Computed values

Crystal & Symmetry & Functional & Theoretical smallest direct band-gap energy E$_g$,dir [eV] & measured \\
\hline
NaBiS2 & R-3m & HSE06 & 2.25 & NaBiS2 (alloy, Fm-3m): band gap 1.4 eV (nanostructure, optical absorption) \\